DFT results

Compound, Symmetry, Case, Theory, Remark, Result, expt.
C₇N₂S₂F₅, C2/c, -, r2SCAN+D4, -, volume 13.3 Å³/atom, "volume = 13.47 Å³/atom (90 K, diffraction)"
AgPO3, P21/c, -, HSE06 hybrid DFT, -, computed band-gap energy 3.53 eV, -
Ba₂Ga₃Al, Cm, -, r2SCAN meta-GGA, -, calculated density 5.43 g/cm³; energy above the lowest-energy combination of other phases 39 meV/atom; cohesion energy 3.18 eV atom⁻¹; D(EF) 0.13 per eV per atom, -
antifluorite potassium telluride, -, -, DFT (PBE), -, conduction-band effective mass 0.30 m_e, -
CuFeSeS, Cmm2, -, r2SCAN meta-GGA, -, calculated density 4.73 g/cm³; energy above the lowest-energy combination of other phases 15 meV/atom; cohesion energy 3.96 eV atom⁻¹, -
RaAu, Fm3̄m, -, r2SCAN meta-GGA, -, energy above the lowest-energy combination of other phases -25 meV/atom; D(EF) 0.56 per eV per atom, -
Tl3CdF5, P4/nmm, -, r2SCAN+rVV10, -, formation energy -2.08 eV atom⁻¹, -
AgPbF₈, P2₁/c, -, DFT (PBE), -, magnetic moment per atom 0.02 μB per atom, -
HgF3, Ibam, -, r2SCAN+U, -, calculated density 5.49 g/cm³; D(EF) 0.19 per eV per atom, -
titanium disulfide (TiS₂), P3̄m1, "two-dimensional (2D) nanosheet, 2 layers thick", DFT-LDA, -, energy of cleavage 0.38 J/m2, -
CmHfTa3C5, P63mc, -, r2SCAN meta-GGA, -, G 191.8 GPa; Young's modulus E 462 GPa, -
LiCuSn, F4̄3m, "wavelength: 633, thickness: 10", "PBEsol, for the best-conducting or the mean polarisation", above a zero of ε1 at 3.06 eV that is too damped to count, lowest plasmon energy for the most conductive or the average polarisation 12.88 eV, -
VPtSi, Pnma, -, r2SCAN meta-GGA, -, calculated density 10.53 g/cm³; cohesion energy 5.79 eV atom⁻¹, -
La3Mg2Ag3Cd, Amm2, (001) surface, r2SCAN meta-GGA, -, specific surface energy 0.89 J/m2, -
thallium metavanadate (TlVO₃), Pbcm, -, r2SCAN meta-GGA, -, formation energy -2.10 eV atom⁻¹, -
LaTi₆Rh₃, Cmcm, -, r2SCAN meta-GGA, -, formation energy -0.56 eV atom⁻¹, -
AlB₂N₃, I4̄m2, (100) in-plane biaxial strain of +1%, DFT (PBEsol), -, conduction-band effective mass 0.43 m_e, -
CaSc₂F₈, C222, -, HSE06 hybrid DFT, -, computed Eg^dir 8.86 eV; calculated density 2.15 g/cm³; energy above the lowest-energy combination of other phases 79 meV/atom, -
Zr₂NbCN₂, P3m1, -, DFT (PBEsol), -, volume 11.6 Å³/atom, -
BaAgAs, P6₃/mmc, -, DFT (PBE), -, computed band-gap energy 0.00 eV, -
SiSn, R3̄m, -, PET-OMAD-S (machine-learned potential), -, softest optical mode frequency at q = 0 (negative if unstable) 34.39 1/cm, -
TlBiOF2, Pnma, -, r2SCAN+rVV10, -, calculated density 8.71 g/cm³; energy above the lowest-energy combination of other phases 78 meV/atom; cohesion energy 3.79 eV atom⁻¹, -
InGaSeTe, R3m, (0001) in-plane biaxial strain of +1.5%, HSE06@PBE, -, computed Eg (direct) 0.276 eV, -
GdMgPt, P6̄2m, -, r2SCAN meta-GGA, -, G 27 GPa; Young's modulus E 74 GPa, -
Li4HgP2, R3m, -, "a learned potential, Reuss's bound at 300 K, on a structure that the potential relaxed and DFT didn't", -, Reuss-averaged bulk modulus BR at 300 K (ML potential) 47.3 GPa, -
Mg₂Cu, Fddd, -, r2SCAN+rVV10, -, formation energy -0.08 eV atom⁻¹, formation enthalpy = -28.8 kJ/mol (298 K)
A15 trivanadium silicide, Pm3̄n, -, LAK, -, N(E) within ~0.2 eV of EF 1.378 states/eV per atom, -
antiperovskite Sc₃InC, -, -, DFT-LDA, -, volume 17.7 Å³/atom, -
BaCo₃Al₂O₇, Cm, -, r2SCAN+U, -, largest atomic magnetic moment 2.60 Bohr magnetons; μ0M 0.22 T; energy of the lowest non-ferromagnetic order relative to the ferromagnetic state -35.3 meV per magnetic atom, -
K₂ThCl₆, I4/mmm, -, r2SCAN meta-GGA, -, magnetic moment per atom 0.00 μB per atom, -
L12 scandium trialuminide, -, -, DFT (PBEsol), -, resistivity ρ at 300 K 6.4 μΩ·cm, -
TlReCl₆, P4₂/mmc, -, r2SCAN+rVV10, -, magnetic moment per atom 0.25 μB per atom, -